First-principles data

PET-OMat-S (machine-learned potential) predicts that Mg2Ga (P-62c) (at 8 GPa) (remark: doubtful) has a cell volume per atom of 17.6 Å^3/atom. Experiment gives Mg2Ga (P-62c) at ambient pressure a volume of 20.15 Å³/atom (diffraction). PET-OMAD-S (machine-learned potential) predicts that Bi2GeO5 (Cmc21) has a cell volume per atom of 14.4 Å^3/atom. Experimentally, it has a volume of 14.46 Å³/atom (diffraction).